Computed values

Ge2MgO8Sr3 in #164 by hybrid DFT (HSE06) → calculated band gap 5.7 eV
MgO2V in #12, under uniaxial strain of -1% in the [100] direction by LC-ωPBE → calculated band gap 8.7 eV
thortveitite-type In2Ge2O7 in C2/m by hybrid DFT (HSE06) → calculated band gap 3.9 eV [lab value: band gap = 4.43 eV]
Ag3Ti2 in #139, under 15 GPa pressure by PBEsol+SOC → calculated band gap 0.0 eV
Cs2LiAmI6 in Fm-3m by r2SCAN+rVV10 → calculated band gap 0.1 eV
O6PbSrTi2 in #123 by G0W0 with spin-orbit coupling → calculated band gap 3.0 eV [lab value: Pb0.5Sr0.5TiO3 (alloy): optical gap = 3.55 eV (film)]
Al9Ca3Zn2 in #71 by DFT (r2SCAN) → calculated band gap 0.0 eV
IrSb2 in #14 by GW (G₀W₀@r2SCAN) → calculated band gap 0.8 eV [lab value: band gap = 0.98 eV (polycrystal, from high-temperature transport measurements)]
C10H12Cl2CuN4O2 in #2 by hybrid DFT (HSE06) → calculated band gap 2.5 eV
CaCoSn in #129 by r2SCAN+rVV10 → calculated band gap 0.0 eV
Ge3O2Se4 in #1, (010) biaxial strain, ε = -2.4% by GW (G₀W₀@r2SCAN) → calculated band gap 2.6 eV
SrLa3Pt8 in R3m by DFT (r2SCAN) → calculated band gap 0.0 eV
C3Si in #137 by hybrid DFT (HSE06) → calculated band gap 2.3 eV
α-sodium cobalt oxide by PBE0 → calculated band gap 4.8 eV
BaLaO4Sc in #107 by hybrid DFT (HSE06) → calculated band gap 4.4 eV
As4HfNi3PdZr2 in #6 by hybrid DFT (HSE06) → calculated band gap 0.0 eV